First-principles data

| Formula | Space group | Case | experiment | Method | Remark | Highest-frequency Γ mode without LO–TO splitting [cm-1] |
|---|---|---|---|---|---|---|
| F6SiSr | R-3 | - | - | r2SCAN | without LO-TO splitting | 715 |
| Cu3Au-type Pd3Sn | - | (001) biaxial strain, ε = +3.6% | - | vdW-DF2 | without LO-TO splitting | 154 |
| Au2HgSiS2Se2 | C2 | - | - | HSE06 | without LO-TO splitting | 497 |
| CaGaRh2Si | I4mm | at p = 5 GPa | - | PET-OMat-S (machine-learned potential) | without LO-TO splitting | 379 |
| NiAlSb | F-43m | - | - | PBEsol | without LO-TO splitting | 244 |
| CuPt-ordered InAs0.5P0.5 | - | - | - | r²SCAN+rVV10 | without LO-TO splitting | 309 |
| Sr2PdCd | P4/mmm | - | - | PET-MAD-S 1.6 (machine-learned potential) | without LO-TO splitting | 140 |
| TaRu3Ge2 | P4/mmm | +1.6% uniaxial strain along [001] | - | PBEsol | without LO-TO splitting | 253 |
| BeTe4Zn3 | P-4m2 | (100) biaxial strain, ε = +1.2% | - | PBEsol | without LO-TO splitting | 453 |
| KTaF6 | R-3m | on the lattice of TlTaF6 | - | r2SCAN | without LO-TO splitting | 683 |
| ordered Mg0.4Cd0.2Zn0.4Te | I-4m2 | - | - | r²SCAN+rVV10 | without LO-TO splitting | 300 |
| InGa4P3As2 | I-4m2 | - | - | GFN1-xTB (tight binding) | without LO-TO splitting | 335 |
| MnP-type NiSi | - | - | NiSi (Pnma): highest zone-centre phonon = 398 cm⁻¹ (film, Raman scattering at room temperature) | SevenNet-l3i5 (machine-learned potential) | without LO-TO splitting | 357 |
| pyrite-type OsSe2 | - | - | - | r2SCAN | without LO-TO splitting | 271 |
| MoN | P63/mmc | uniaxially strained by -0.5% along [0001] | - | HSE12s | without LO-TO splitting | 661 |
| PbSe5Sn4 | I4/m | - | - | SOGGA | without LO-TO splitting | 132 |
| NaRb2TlI6 | R-3 | - | - | r2SCAN | without LO-TO splitting | 136 |
| rhombohedral CNi3 | - | +2% equibiaxial strain in (10-10), other strain components zero | - | PBEsol | without LO-TO splitting | 685 |
| HfNbSe3Te | P3m1 | - | - | r²SCAN+rVV10 | without LO-TO splitting | 283 |
| AgLiSe6Ta2 | R3 | - | - | PBEsol | without LO-TO splitting | 298 |
| PtRb2Se2 | Immm | (100) biaxial strain, ε = +3.6% | - | PBEsol | without LO-TO splitting | 218 |
| In3Al3NP5 | P3m1 | at 3 GPa | - | PBEsol | without LO-TO splitting | 528 |
| Ag2BeSnTe4 | I-42m | sheared by +1.5% between the [100] and [001] axes | - | PET-OMAD-S (machine-learned potential) | without LO-TO splitting | 457 |
| K2O5S2 | P21/m | (001) biaxial strain, ε = -0.75% | - | PET-MAD-S 1.6+D3(BJ) (machine-learned potential) | without LO-TO splitting | 1157 |